Formula & Symmetry & Case & expt. & Functional & Remark & Result \\
\hline
Ga2GeTe & I-42d & (001) surface, ending in half a plane of Ga over GeTe & - & r2SCAN+rVV10 & - & surface energy 0.92 J/m2 \\
MnAs2O6 & P-31m & - & - & DFT-LDA & - & net moment 0.56 μB/atom \\
SnGa$_4$Mg$_2$ & P-1, no. 2 & - & - & r2SCAN meta-GGA & - & electrons per atom (filled shells, Ga 4s) 1.2; band centre from the Fermi level (filled shells, Ga 4s) -6.16 eV; electrons per atom (filled shells, Ga 4p) 2.3; band centre from the Fermi level (filled shells, Ga 4p) -3.45 eV; electrons per atom (filled shells, Sn 5s) 1.6; band centre from the Fermi level (filled shells, Sn 5s) -6.77 eV \\
Sb$_2$S$_2$Te & - & nanosheet, parallel-stacked bilayer, S on top of S & - & PET-OMAD-S+D3(BJ) (machine-learned potential) & - & binding energy of the two layers 0.345 J/m² \\
PdRh & R-3m, no. 166 & - & - & r2SCAN meta-GGA & - & states at the Fermi level 1.75 per eV per atom \\
NaCrSe2 & R3m & - & - & DFT (PBEsol) & - & lowest optical phonon at the zone centre (negative if imaginary) 115.3 cm⁻¹ \\
wurtzite beryllium monoxide & P6$_3$mc, no. 186 & (10-10)-plane biaxial strain: -1% & unstrained BeO (P63mc): volume 6.90 Å³/atom (diffraction) & MS-B86bl & - & volume 6.9 Å³/atom \\
Sc2Fe3Rh & P63/mmc & - & - & r2SCAN with spin–orbit coupling & - & spin magnetisation 0.82 T \\
Zr$_4$HfN$_4$ & I4/m, no. 87 & - & - & OFR2 & - & density of states within about 0.2 eV of the Fermi level 0.435 states/eV per atom \\
beta-Ga2O3 & C2/m & C on O's site next to Mg on Ga's site & - & r2SCAN meta-GGA & the host may rearrange around C_O–Mg_Ga(+3) & transition level above valence band (+3/+2) 1.41 eV \\
zinc-blende GaSb & F-43m & Si on Sb's site next to Si on Sb's site & - & HSE06 hybrid DFT & - & net spin moment (charge -2) 0 μB \\
HfNa$_2$Te$_3$ & C2/m, no. 12 & - & - & r2SCAN with spin–orbit coupling & - & valence spin splitting 0.00 meV; valence spin splitting coefficient α 0.00 eV Å; conduction spin splitting 0.00 meV; conduction spin splitting coefficient α 0.00 eV Å \\
film of a-Hf$_{0.7}$Si$_{0.3}$O$_2$ on 4H-SiC & - & - & - & r2SCAN with hybrid band edges & a learned potential made the glass & hole barrier 2.46 eV \\
chalcopyrite copper aluminium disulphide & I-42d, no. 122 & - & - & r2SCAN meta-GGA & - & lattice thermal conductivity along a at 300 K by the Boltzmann equation in r2SCAN 7.13 W/(m K); lattice thermal conductivity along b at 300 K by the Boltzmann equation in r2SCAN 7.13 W/(m K); lattice thermal conductivity along c at 300 K by the Boltzmann equation in r2SCAN 6.90 W/(m K); free path beyond which half of the heat is carried at 300 K by the Boltzmann equation in r2SCAN 318.9 nm; mean lattice thermal conductivity with one isotope of each element at 300 K by the Boltzmann equation in r2SCAN 7.08 W/(m K); share of the heat-carrying phonons' scattering that is by four-phonon collisions in r2SCAN at 300 K 14.2 % \\
In2Te5(I) & Cc & - & - & r2SCAN+D3(BJ) & - & lowest optical phonon at the zone centre (negative if imaginary) 17.83 cm⁻¹ \\
Mg4ZnSe5 & R3m & interstitial Se & - & r2SCAN+rVV10 with HSE06 band edges & further charges may be stable & zero phonon line (electron capture at charge +2) 2.68 eV; relaxation energy (electron capture at charge +2) 1.22 eV; mean phonon energy (electron capture at charge +2) 19 meV; classical barrier to nonradiative capture (electron capture at charge +2) 0.44 eV; emission peak if radiative (electron capture at charge +2) 1.46 eV; emission width at 300 K (electron capture at charge +2) 0.61 eV \\
Sr2RhRuO8 & P1 & - & - & r2SCAN meta-GGA & - & field gradient Vzz (Rh) -6.37 ×10²¹ V/m²; field gradient's asymmetry (Rh) 0.61; field gradient Vzz (Ru) 7.37 ×10²¹ V/m²; field gradient's asymmetry (Ru) 0.13; quadrupole coupling size (Ru) 82.0 MHz; highest NQR line (Ru) 24.5 MHz \\
SbBr$_4$ & P-43m, no. 215 & - & - & r2SCAN+rVV10 & - & density 4.32 g/cm³; energy above competing phases 111 meV/atom; cohesive energy 2.16 eV/atom; states at Fermi level 0.50 per eV per atom \\
InMn$_4$Cu$_7$Ge$_4$Se$_{16}$ & P1, no. 1 & - & - & HSE06 hybrid DFT & - & largest atomic moment 4.37 μB; magnetisation 0.28 T \\
Ga$_4$Ru$_5$Cr & P4/mmm, no. 123 & - & - & r2SCAN meta-GGA & - & mean Bader basin volume (Cr) 9.6 Å³; mean Bader basin volume (Ru) 16.2 Å³; mean Bader basin volume (Ga) 10.8 Å³ \\
Rh$_8$YLa$_3$ & R3m, no. 160 & - & - & r2SCAN meta-GGA & - & reflectance (450 nm) 54 %; reflectance (550 nm) 59 %; reflectance (633 nm) 67 %; reflectance (650 nm) 67 % \\
Fr2O & R-3m & (0001) surface & - & DD-RSH-CAM, as a correction to r2SCAN+rVV10 & - & surface ionisation energy by DD-RSH-CAM 3.09 eV; surface electron affinity by DD-RSH-CAM 0.44 eV \\
SrGd$_{0.75}$Y$_{1.25}$O$_4$ & Pnma, no. 62 & random solid solution & - & r2SCAN meta-GGA & - & mixing energy 1.1 meV/atom; interaction parameter 0.017 eV per shared site; net spin moment 0.00 μB/atom; density 6.09 g/cm³; volume above Vegard's law 0.0 % \\
Ag3HfF7 & Cm & -2.4% uniaxial strain along [100] & - & SevenNet-0 (machine-learned potential) & - & energy relative to the unstrained cell 0.888 meV/atom; uniaxial stress, positive in tension -0.742 GPa \\
UBa$_2$Rb$_3$S$_6$ & C2/m, no. 12 & - & - & r2SCAN+rVV10 & - & magnetisation 0.031 T \\
Ni$_5$Ti$_3$ (110) & P4/mmm, no. 123 & d$_{slab}$ = 8.7 Å & - & DFT (PBEsol) & - & surface energy 2.06 J/m2 \\
baddeleyite-type hafnium(IV) oxide & - & (Mg$_\text{Hf}$–Sr$_\text{Hf}$) defect complex & - & PBE0 & Mg_Hf–Sr_Hf(-4) may not be converged & binding energy (positive if they attract) (Mg_Hf(-2) + Sr_Hf(-2) → Mg_Hf–Sr_Hf(-4)) -0.63 eV \\
Sn$_2$Pt$_2$Ba & P2$_1$/m, no. 11 & - & - & r2SCAN meta-GGA & - & volume 24.3 Å³/atom \\
BiBaSeS & R3m, no. 160 & - & - & mBEEF & - & volume 30.9 Å³/atom \\
Sr2LaBiO6 & R-3 & - & - & HISS & - & theoretical band gap 4.86 eV \\
tetragonal YVO$_4$(100)/rhombohedral In$_5$Cl$_9$(10-11) stack & - & - & - & r2SCAN+rVV10 & - & work of separation 0.303 J/m²; shortest distance across 2.52 Å; interface dipole -0.779 eV \\
TaMo$_2$TiSe$_8$ & Pmm2, no. 25 & Sb$_\text{Mo}$ (site 2 of 2), substituted fraction x = 1/8 & - & MS-PBEl & doubtful: it includes the strain energy of another functional's geometry & substitution energy 2.50 eV \\